Computed values

| Compound | Space group | Theory | Phonon contribution to the entropy (T = 50 K) [J/(mol K)] | Phonon contribution to the entropy (T = 100 K) [J/(mol K)] | Phonon contribution to the entropy (T = 200 K) [J/(mol K)] | Phonon contribution to the entropy (T = 298 K) [J/(mol K)] | Phonon contribution to the entropy (T = 600 K) [J/(mol K)] | Phonon contribution to the entropy (T = 1000 K) [J/(mol K)] | measured |
|---|---|---|---|---|---|---|---|---|---|
| Ca3PCl3 | No. 221 | r²SCAN+rVV10 | 23.1 | 75.6 | 166.6 | 229.6 | 347.9 | 436.1 | - |
| Tl2B2Se7 | No. 15 | r²SCAN+rVV10 | 95 | 192 | 329 | 421 | 600 | 736 | - |
| BaCrAsO6 | No. 149 | r²SCAN+U | 16.2 | 49.5 | 114.3 | 171.9 | 303.3 | 411.3 | - |
| cesium mercury palladium chloride Cs2HgPdCl6 | No. 139 | r²SCAN+rVV10 | 99 | 210 | 355 | 448 | 618 | 745 | - |
| Ag2Mn(BO3)2 | No. 148 | r²SCAN+U | 21 | 63 | 142 | 208 | 356 | 484 | - |
| hexagonal gadolinium trihydroxide (Gd(OH)3) | - | r2SCAN | 8.4 | 26.6 | 71.4 | 110.6 | 198.8 | 272.3 | standard entropy = 126.6 J/(mol K) (298.15 K, low-temperature calorimetry) |
| gold gallium selenide AuGaSe2 | No. 121 | r²SCAN+rVV10 | 31.6 | 70.8 | 127.2 | 164.4 | 232.4 | 283.2 | - |
| LiLa(CO3)2 | C2/c | r2SCAN | 11 | 44 | 112 | 168 | 294 | 406 | - |
| HoSI | No. 59 | r²SCAN+rVV10 | 24.3 | 53.4 | 95.4 | 123.0 | 174.0 | 211.8 | - |
| indium gallium sulfide InGaS2 | No. 140 | r2SCAN | 22.0 | 54.0 | 104.0 | 139.2 | 205.6 | 256.0 | - |
| strontium hafnium telluride SrHfTe3 | No. 12 | r²SCAN+rVV10 | 43.0 | 102.5 | 180.5 | 228.5 | 314.5 | 378.0 | - |
| molybdenum nickel phosphide MoNiP8 | No. 163 | r2SCAN | 5 | 36 | 124 | 201 | 359 | 483 | - |
| BiCrO3 | C2/c | r²SCAN+U | 10.0 | 30.5 | 72.0 | 108.0 | 184.5 | 245.5 | - |
| Ce3(BO3)2Cl3 | No. 176 | r²SCAN+U | 34 | 108 | 239 | 336 | 538 | 704 | - |
| NiTeO4 | No. 14 | r²SCAN+U | 3.6 | 19.8 | 62.4 | 100.8 | 188.4 | 260.4 | - |
| RbBi2 | Fd-3m | r²SCAN+rVV10 | 45.6 | 90.6 | 140.7 | 170.1 | 222.3 | 260.4 | - |
| CrSb3(PO4)6 | R3 | r²SCAN+U | 31 | 119 | 326 | 513 | 959 | 1350 | - |
| cesium fluorosulfonate (CsSO3F) | No. 14 | r2SCAN | 40.2 | 83.4 | 138.6 | 178.2 | 261.6 | 331.8 | - |
| τ-Ni20Al3B6 | - | r2SCAN | 23 | 136 | 412 | 635 | 1093 | 1450 | - |
| C49 hafnium disilicide (HfSi2) | No. 63 | r2SCAN | 4.2 | 18.6 | 50.1 | 74.7 | 123.3 | 160.8 | - |
| manganese dinitrate (Mn(NO3)2) | No. 205 | r²SCAN+U | 20.7 | 63.0 | 132.3 | 183.6 | 297.0 | 397.8 | - |
| AgAlSeS | Cc | r2SCAN | 24.8 | 55.6 | 104.0 | 138.0 | 204.0 | 254.0 | - |
| sphalerite (zinc monosulfide) (ZnS) | - | r2SCAN | 5.8 | 18.2 | 41.2 | 58.4 | 91.2 | 116.4 | standard entropy = 57.7 J/(mol K) (cubic, 298 K) |
| Ge2SbS3 | No. 11 | r²SCAN+rVV10 | 31.2 | 79.2 | 156.6 | 210.0 | 310.8 | 386.4 | - |